1. Pt3Pd2Cu (P-3m1): r2SCAN meta-GGA volume 15 Å³ per atom
2. ordered Mg0.5Cd0.5S (R-3m), temperature: 300 K: r2SCAN meta-GGA frequency below which heat is carried (50%) 70 cm-1, frequency below which heat is carried (90%) 220 cm-1
3. Pd14AgAl (Amm2): r2SCAN meta-GGA states at the Fermi level per eV per atom of its element (Pd 4d) 1.16, states at the Fermi level per eV per atom of its element (Ag 4d) 0.080, states at the Fermi level per eV per atom of its element (Al 3p) 0.18
4. (01-12)-oriented CdSnAsP surface (R3m), top layer half a plane of Cd, then AsP and, on the other side, top layer half a plane of Cd, then Sn: r2SCAN+rVV10 mean surface energy 0.82 J/m², mean tensile surface stress averaged over directions 1.1 N/m
5. Ba2Mg(BO3)2 (R-3m): r2SCAN meta-GGA isochoric specific heat at 298 K 0.453 J/(g K)
6. LiAgZnF4 (Imma): r2SCAN shifted to the HSE06 gap refractive index at 589 nm (along a) 1.57, refractive index at 589 nm (along b) 1.56, refractive index at 589 nm (along c) 1.56
7. YbZrAs2 (R-3m): r2SCAN meta-GGA resistivity times mean free path along worst axis 38.9 ×10⁻¹⁶ Ω m²
8. Cu5Zn2Ga2 (C2/m): r2SCAN meta-GGA mean Bader charge (Cu) -0.15 e, mean Bader charge (Zn) 0.21 e, mean Bader charge (Ga) 0.16 e
9. FeCoPt (Imma): r2SCAN meta-GGA magnetic moment 1.8 μB per atom
10. La3Pd20Si6 (Fm-3m): r2SCAN meta-GGA permittivity at 633 nm (ε1) -1.6, permittivity at 633 nm (ε2) 17
11. NaTi2O4 (Imm2): WC formation energy -2.9 eV per atom
12. C6H6INO (P21), external pressure of 0.5 GPa: rVV10 (remark: doubtful) electron effective mass 3.95 electron masses
13. Ra3TiO5 (I4/mcm): r2SCAN meta-GGA energy above hull 0.0 meV/atom, cohesive energy 5.64 eV/atom, density 7.78 g/cm³, formation energy with spin-orbit coupling -3.054 eV/atom
14. layered perovskite lanthanum dititanate (P21), La_Ti defect, 2a position with (x, y, z) = (0.47, 0.09, 0.38): r2SCAN with HSE06 band edges (remark: further charges may be stable) zero phonon line (electron capture at charge 0) 3.16 eV, relaxation energy (electron capture at charge 0) 1.48 eV, mean phonon energy (electron capture at charge 0) 64 meV, lower bound on the Huang Rhys factor (electron capture at charge 0) 23.1, classical barrier to nonradiative capture (electron capture at charge 0) 0.47 eV, emission peak if radiative (electron capture at charge 0) 1.68 eV
15. Cs2ZnS2 (Ibam), Ba_Cs defect, 1/12 substitution: r2SCAN+D4 calculated gap between filled and empty levels 0.000 eV
16. Ti3Mo2 (R-3m): BEEF-vdW volume 16 Å³ per atom
17. RhPdGa2 (P4/mmm): r2SCAN meta-GGA width of hyperbolic range 0.00 eV, mean interband ε2 from 800 to 2500 nm 18
18. Li2SO4·H2O (P21): PBE0 lattice constant a 5.498 Å, lattice constant b 4.864 Å, lattice constant c 8.200 Å, cell angle β 107.35 degrees; vs measured: a = 5.448, b = 4.834, c = 8.141 Å (single crystal, 90 K, single-crystal X-ray diffraction, on the paper's own axes)
19. Sc3Al8Ge (C2/m): r2SCAN meta-GGA shear modulus 64 GPa, Young's modulus 156 GPa
20. (001)-oriented V11Ru surface (Immm), 12.5 Å slab: r2SCAN meta-GGA density of states within about 0.2 eV of the Fermi level 1.258 states/eV per atom
21. Ag2ZnGa (I-4m2): DFT (PBEsol) (remark: without LO-TO splitting) highest zone-center phonon 175 cm⁻¹
22. AgPtTe4 (P2/m): r2SCAN+rVV10 absorption of a small sphere in water (400 to 700 nm) 16 μm²/μm³, absorption of a small sphere in water (700 to 1350 nm) 3.3 μm²/μm³
23. (100)-oriented V2W2Mo3 surface (C2/m), top layer V, then Mo: r2SCAN meta-GGA surface energy 3.4 J/m²
24. SrCaGaGeN (P21/m): r2SCAN meta-GGA quadrupole coupling size (N) 1.10 MHz, highest NQR line (N) 1.07 MHz